Values from experiment

K4Ru2Cl10O (I4/mmm, 34 atoms per cell, 296 K, X-ray diffraction) | lab-measured | unit cell volume 871.7 Å³, or 25.64 Å³ per atom
AlPO4 (Pm-3n, Z = 6, 200 K, diffraction) | lab-measured | unit cell volume 738.1 Å³, or 20.50 Å³ per atom
TiHg (P4/mmm, 2 atoms per cell, diffraction) | lab-measured | unit cell volume 36.59 Å³, or 18.29 Å³ per atom
Sb4Te3 (laitakarite type, R-3m, hexagonal axes, Z = 3) | lab-measured | unit cell volume 653 Å³, or 31.10 Å³ per atom
KMn2P2HO9 (P21/m, Z = 2, diffraction) | lab-measured | unit cell volume 360.1 Å³, or 12.00 Å³ per atom
NbN (δ', P63/mmc, Z = 2) | lab-measured | unit cell volume 42.4 Å³, or 10.60 Å³ per atom
Mn (complex cubic, I-43m, 58 atoms per cell) | lab-measured | unit cell volume 707.6 Å³, or 12.20 Å³ per atom
CsBaCr3F12 (C2/c, 136 atoms per cell, diffraction) | lab-measured | unit cell volume 2110 Å³, or 15.51 Å³ per atom
RbSn2P3O12 (R-3, hexagonal axes, Z = 6, 293 K, diffraction) | lab-measured | unit cell volume 1446 Å³, or 13.39 Å³ per atom
BaTiO3 (cubic perovskite, Pm-3m, 5 atoms per cell) | lab-measured | unit cell volume 64 Å³, or 12.80 Å³ per atom
Pr6Fe13Pb (I4/mcm, 80 atoms per cell, diffraction) | lab-measured | unit cell volume 1548 Å³, or 19.35 Å³ per atom
PbH4C4O6 (P212121, 60 atoms per cell, 295 K, diffraction) | lab-measured | unit cell volume 590.7 Å³, or 9.85 Å³ per atom
La7Sb11Br4 (Pnma, Z = 4, diffraction) | lab-measured | unit cell volume 2621 Å³, or 29.78 Å³ per atom
UAl4 (Imma, Z = 4, Huber-Guinier powder X-ray diffraction) | lab-measured | unit cell volume 376.4 Å³, or 18.82 Å³ per atom
La3Pd4Zn4 (Immm, Z = 2, single crystal, single-crystal X-ray diffraction) | lab-measured | unit cell volume 449.4 Å³, or 20.43 Å³ per atom
Ba2MgWO6 (Fm-3m, Z = 4, 295 K, X-ray diffraction) | lab-measured | unit cell volume 538.3 Å³, or 13.46 Å³ per atom
LiFePO4 (olivine, Pnma, 28 atoms per cell, powder, 300 K, Pbnm setting, X-ray diffraction) | lab-measured | unit cell volume 290.8 Å³, or 10.39 Å³ per atom
C5H3O2N3 (P21/c, Z = 4, 150 K, diffraction) | lab-measured | unit cell volume 540.7 Å³, or 10.40 Å³ per atom
Cs2AgGdCl6 (elpasolite (cubic K2NaAlF6 type), Fm-3m, Z = 4, powder X-ray diffraction) | lab-measured | unit cell volume 1245 Å³, or 31.13 Å³ per atom
LaSnRh (P-62m, Z = 3, powder X-ray diffraction) | lab-measured | unit cell volume 205 Å³, or 22.77 Å³ per atom
C5H5O2N5 (P-1, Z = 4, 295 K, diffraction) | lab-measured | unit cell volume 711.4 Å³, or 10.46 Å³ per atom
MgH2 (Pbcn, Z = 4, 295 K, powder diffraction) | lab-measured | unit cell volume 121.3 Å³, or 10.11 Å³ per atom
K3GaF6 (Fm-3m, Z = 4, diffraction) | lab-measured | unit cell volume 650.6 Å³, or 16.26 Å³ per atom
DyBi2BrO4 (P4/mmm, Z = 1, powder X-ray diffraction) | lab-measured | unit cell volume 137.4 Å³, or 17.17 Å³ per atom